Simulation summary

DFT (LDA) run on trigonal Ni2Ag4Cu3Sn3 (space group P3m1, trigonal) finished: electronic density of states near the Fermi level (within about 0.4 eV) = 0.401 states/eV per atom
DFT-PBEsol run on cubic Mn2FeIn (space group F-43m, cubic), same cell size and shape as Mn2FeAl (remark: doubtful) finished: total magnetic moment per atom = 0.29 μB per atom
DFT-PBEsol run on calcium ferrite-type strontium indate (remark: without LO-TO splitting) finished: top zone-centre optical mode = 587 cm⁻¹
DFT-r2SCAN run on trigonal Sr5CaZn4Ga2 (space group P3m1, trigonal) finished: volumetric mass density = 4.281 g/cc, mean distance to the closest neighbouring atom = 3.281 Å, a-axis length = 5.429 Å, cell length c = 13.36 Å, mean Ca–neighbor distance (8 nearest neighbors) = 3.303 Å, mean Sr–neighbor distance (8 nearest neighbors) = 3.335 Å
r²SCAN shifted to the HSE06 gap with spin–orbit coupling run on trigonal Rb3CaPb2Br9 (space group P-3m1, trigonal) finished: calculated optical absorption onset relative to Eg = 0.03 eV, optical absorption edge at 10 μm⁻¹ (direct transitions only) = 3.14 eV, direct absorption coefficient at 589 nm = 0.00 per μm, ideal solar conversion efficiency of a 0.5 micron thick PV cell without phonon-assisted absorption = 8.8 %
TM run on rhombohedral Fe2Co2Al (space group R-3m, rhombohedral), (10-11) surface, film thickness 9.9 Å finished: electronic density of states near the Fermi level (within about 0.2 eV) = 0.609 states/eV per atom, degree of spin polarisation around EF = -30.13 %, maximum local spin moment = 2.844 Bohr magnetons
DFT-PBEsol run on TaWCo3Ni3 (space group Amm2) finished: electronic density of states near the Fermi level (within about 0.2 eV) = 0.518 states/eV per atom, modulus of rigidity (Hill average) = 126.5 GPa, Young's modulus E in the Hill approximation = 329.7 GPa, Poisson's ratio (Voigt–Reuss–Hill average) = 0.303, aggregate compressional wave velocity VP = 5.869 km s⁻¹, vt (polycrystal) = 3.122 km s⁻¹
DFT-r2SCAN run on tetragonal MgHf4Zr5 (space group P4/mmm, tetragonal) finished: main component Vzz of the EFG tensor at Mg = -1.06 ×10²¹ V/m², Mg-site field-gradient asymmetry parameter = 0.00, Mg quadrupolar coupling constant CQ (absolute value) = 5.12 MHz, frequency of the uppermost Mg NQR line = 1.54 MHz
r²SCAN+rVV10 run on Rb2GaNpCl6 (space group P-1) finished: electron density-of-states effective mass = 13 m₀, effective density of states for electrons at T = 300 K = 1.2e+21 cm⁻³, energy separation to the next conduction band of the same spin = 0.04 eV, separation between the spin-up and spin-down conduction band minima = 0.75 eV, mh = 8.9 m₀, effective hole mass for density of states calculations = 4.1 m₀
DFT-r2SCAN run on hexagonal Ti3Ir2Au3 (space group P-62m, hexagonal) finished: G = 73.0 GPa, Young's modulus = 194 GPa, Poisson's ratio = 0.33, volumetric mass density = 14.2 g/cc, incompressibility K = 186 GPa, elastic anisotropy (universal index) = 0.08
DD-RSH-CAM run on hexagonal BaMg3S4 (space group P63/mmc, hexagonal) finished: calculated direct band gap = 3.500 eV
PET-MAD-S 1.6 (machine-learned potential) run on MoW6 (space group C2/m) finished: cell volume per atom = 15.9 Å3/atom
DFT-r2SCAN run on monoclinic Ir2Zn3Ga (space group C2/c, monoclinic) finished: interband part of Im ε(ω) at a photon energy of 0.5 eV = 84, interband part of Im ε(ω) at a photon energy of 0.75 eV = 40, interband part of Im ε(ω) at a photon energy of 1 eV = 26, interband part of Im ε(ω) at a photon energy of 1.25 eV = 18, interband part of Im ε(ω) at a photon energy of 1.5 eV = 16, interband part of Im ε(ω) at a photon energy of 2 eV = 11
DFT-r2SCAN run on orthorhombic Ru3PdGa4 (space group Pmmm, orthorhombic), (0 0 1) surface finished: γ_surf = 1.75 J/m2
DFT-r2SCAN run on cubic Zr2CoRu (space group Fm-3m, cubic) finished: Bader volume averaged over Zr sites = 13.7 Å3, Bader volume averaged over Co sites = 17.1 Å3, Bader volume averaged over Ru sites = 23.5 Å3
SevenNet-l3i5+D3(BJ) (machine-learned potential) run on triclinic C8H6N2O2S4 (space group P-1, triclinic), 0.5 GPa finished: cell volume per atom = 11.9 Å3/atom [measured: C8H6N2O2S4 (P-1) at ambient pressure: volume 12.81 Å³/atom (298 K, diffraction)]
r²SCAN+rVV10 run on orthorhombic Cs2NaSbS4 (space group Fddd, orthorhombic) finished: Cs 5p PDOS per atom integrated over occupied states = 6.0, occupied Cs 5p band center relative to the valence band maximum = -7.71 eV, Sb 5s PDOS per atom integrated over occupied states = 1.3, occupied Sb 5s band center relative to the valence band maximum = -10.19 eV, Sb 5p PDOS per atom integrated over occupied states = 2.6, S 3p PDOS per atom integrated over occupied states = 4.9
r²SCAN+rVV10 run on hexagonal MgTe(10-10)/TiO2(100) [P42/mnm] finished: ideal work of separation (W_sep) = 0.49 J/m2, minimum interfacial distance = 1.99 Å, interfacial dipole energy = 0.24 eV
r²SCAN+U run on tetragonal LiZnNiF6 (space group P42nm, tetragonal) finished: electron effective mass in the ab plane = 2.1 m₀, electron effective mass along the c axis = 18 m₀
PET-MAD-S 1.6 (machine-learned potential) run on Al2O3 (space group Pna21) finished: cell volume per atom = 9.0 Å3/atom [measured: volume 9.03 Å³/atom (diffraction)]
r²SCAN with spin–orbit coupling run on monoclinic LiSr2SiO4F (space group P21/m, monoclinic), p-type conduction finished: Seebeck coefficient S at T = 300 K and doping concentration 1e+18 cm⁻³ = 674 uV/K, Seebeck coefficient S at T = 300 K and doping concentration 1e+19 cm⁻³ = 476 uV/K, Seebeck coefficient S at T = 300 K and doping concentration 1e+20 cm⁻³ = 280 uV/K, Seebeck coefficient S at T = 300 K and doping concentration 1e+21 cm⁻³ = 104 uV/K
DFT-r2SCAN run on Mg8Bi (space group I4/mmm) finished: Bader volume averaged over Mg sites = 19.6 Å3, Bader volume averaged over Bi sites = 53.6 Å3
HSE06 with spin–orbit coupling run on triclinic BaIn(BF4)F2 (space group P1, triclinic), electron transport finished: Seebeck coefficient S at T = 600 K and doping concentration 1e+18 cm⁻³ = -563 uV/K, Seebeck coefficient S at T = 600 K and doping concentration 1e+19 cm⁻³ = -366 uV/K, Seebeck coefficient S at T = 600 K and doping concentration 1e+20 cm⁻³ = -182 uV/K, Seebeck coefficient S at T = 600 K and doping concentration 1e+21 cm⁻³ = -75 uV/K
DFT-HSE06 run on rhombohedral lanthanum aluminate, pair made of a calcium atom occupying a lanthanum lattice site and a magnesium atom occupying an aluminum lattice site (CaLa–MgAl) (remark: the host may rearrange around Ca_La–Mg_Al(+1); a level of Ca_La–Mg_Al may be missing) finished: total magnetic moment in charge state +1 = 1 Bohr magnetons
DFT-r2SCAN run on monoclinic In10SnS14 (space group Pm, monoclinic) finished: S 3p PDOS per atom integrated over occupied states = 4.6, occupied S 3p band center relative to the valence band maximum = -2.59 eV
r²SCAN+rVV10 run on monoclinic Ba2CaGa2As4 (space group C2/m, monoclinic), for T = 600 K finished: phononic part of the thermal conductivity = 1.0 W/m·K, lattice contribution to thermal conductivity in the isotopically pure limit = 1.0 W/m·K, κph with boundary scattering for 100 nm grains = 0.87 W/m·K, lattice thermal diffusivity αL = 0.67 mm²/s, heat capacity at constant volume (Cv) = 1.54 MJ/(m³ K), anharmonic linewidth/frequency (heat-capacity-weighted, %) = 4.4
DFT-r2SCAN run on Sc3PtGa3 (space group C2/m) finished: R at λ = 450 nm = 43 %, R at λ = 550 nm = 50 %, R at λ = 633 nm = 52 %, R at λ = 650 nm = 54 %
r²SCAN+rVV10 run on monoclinic Sr4AsBr5 (space group C2/m, monoclinic) finished: As 4s PDOS per atom integrated over occupied states = 1.8, occupied As 4s band center relative to the valence band maximum = -8.74 eV, As 4p PDOS per atom integrated over occupied states = 5.0, occupied As 4p band center relative to the valence band maximum = -0.62 eV, Br 4p PDOS per atom integrated over occupied states = 5.7, occupied Br 4p band center relative to the valence band maximum = -3.67 eV
rVV10 run on ottemannite tin sesquisulfide, (001) biaxial strain, ε∥ = -1.5%, ε⊥ = 0 finished: wavenumber of the lowest-lying optical phonon at the Brillouin zone centre (negative if imaginary) = 33.67 cm⁻¹
LAK run on monoclinic molybdenum sesquisulfide (Mo2S3) (space group P21/m, monoclinic), +1.5% uniaxial strain parallel to [010] finished: electronic density of states near the Fermi level (within about 0.2 eV) = 0.402 states/eV per atom
full matrix elements in PBEsol, on HSE06's bands run on MgHfN2 (space group I41/amd) finished: electron mobility calculated with full electron–phonon matrix elements = 490 cm²/(V s)
DFT-r2SCAN run on monoclinic magnesium germanium nitride (MgGeN2) (space group Cm, monoclinic), for T = 300 K finished: third-order force as a percentage of the second-order force for classical thermal displacements = 14, four-phonon percentage of the total scattering rate of heat-carrying phonons = 2, percentage contribution of tunneling to thermal conductivity = 0.00